r2SCAN+U run on AgNiF6 in P21/c, No. 14 finished: calculated electronic band gap = 0.47 eV
r2SCAN run on Ba2PtSnO6 in R-3m, No. 166 finished: calculated electronic band gap = 1.58 eV
BLYP run on SrCaMgAsSb in Cmc21, No. 36 finished: calculated electronic band gap = 1.16 eV
TASK run on CaMg2H6 in P4/mmm, No. 123, (110) in-plane biaxial strain of +1.6% finished: calculated electronic band gap = 4.19 eV
HSE06 run on HgAsP in P41212, No. 92 finished: calculated electronic band gap = 1.08 eV
HSE06 run on FeIr7 in Fm-3m, No. 225, P = 20 GPa (remark: not the ground state) finished: calculated electronic band gap = 0.00 eV
PBE0 run on thortveitite (Sc2Si2O7) finished: calculated electronic band gap = 7.17 eV
r2SCAN+SOC run on Cd3Sn3Se2Te4 in C2/m, No. 12 finished: calculated electronic band gap = 0.00 eV
r2SCAN+U run on Mg2CrTa2O8 in P-1, No. 2 finished: calculated electronic band gap = 1.51 eV
HSE06 run on Te in Pm-3m, No. 221, P = 1.5 GPa finished: calculated electronic band gap = 0.00 eV; vs lab value: Te (phase not stated) at ambient pressure: band gap 0.34 eV (4.2 K)
HSE06 run on BaCrS2 in P4/nmm, No. 129 finished: calculated electronic band gap = 1.14 eV
HSE06 run on Li2CoAlO4 in C2/m finished: calculated electronic band gap = 4.55 eV
HSE06 run on CaPuBr6 in R-3, No. 148 finished: calculated electronic band gap = 2.02 eV
HSE06 run on CuAuGa2Te4 in I-42m, No. 121 finished: calculated electronic band gap = 0.37 eV
PBEsol run on Zr5VC2N4 in P-6m2, No. 187 finished: calculated electronic band gap = 0.00 eV
revPBE+D3 run on BiNbO4 in Pnna, No. 52 finished: calculated electronic band gap = 3.07 eV; vs lab value: band gap 3.08 eV (powder, diffuse reflectance)